Calculated properties

We ran r²SCAN on Zr2RuPtBi2 [I-42d] (remark: without LO-TO splitting) and found that its highest zone-center phonon is 204 cm⁻¹.
When V2WMo2 [C2/m] is calculated with r²SCAN, the volume is 14.7 Å³ per atom.
When Fr2KAlCl6 [Fm-3m] is calculated with r²SCAN, the median energy of the optical transitions is 11.07 eV.
Experiment gives Lu2SiO5 (C2/c) a shear modulus of 71 GPa (polycrystal, 295 K, impulse excitation) and a Young's modulus of 176 GPa (polycrystal, 295 K, impulse excitation). When X1-Lu₂SiO₅ is calculated with r2SCAN+rVV10, the shear modulus is 54 GPa and the Young's modulus is 142 GPa.